Computed values

compound	space group	system	method	calculated band gap [eV]	observed
InAlP$_2$ (indium aluminum phosphide)	I$\bar{4}$2d	-	HSE06+D3	2.29	In0.5Al0.5P (zincblende random alloy, F-43m): smallest direct gap = 2.6 eV (film, low-temperature optical absorption)
Cd$_2$PbSe$_2$Te	P3m1	-	SCAN+rVV10	0.00	-
TiRh$_5$ intermetallic	Cmmm	-	HSE06	0.00	-
potassium sodium niobate	P4/mmm	-	HSE06	2.93	-
Br$_4$Cl$_3$Cs$_8$H	R$\bar{3}$m	-	HSE06	4.10	-
CuInS$_4$Si	I$\bar{4}$	+1% (001) biaxial strain, out-of-plane dimension fixed	HSE06	2.65	-
BiSc$_2$IrO$_8$ (bismuth scandium iridium oxide)	Cmmm	-	HSE06	2.11	-
Br$_2$GeSr$_4$Te	P2/m	-	HSE06	0.53	-
YTOS	I4/mmm	-	HSE06	1.96	band gap = 1.9 eV (Ruddlesden-Popper type layered perovskite, tetragonal, powder, UV-vis diffuse reflectance spectroscopy)
GeSi2	P3m1	-	HSEsol	1.00	-
PtLi$_2$In intermetallic	P4/mmm	-	HSE06	0.00	-
AsInSe$_2$Zn$_2$	Imm2	-	DD-r2SCANH with spin-orbit coupling	1.65	-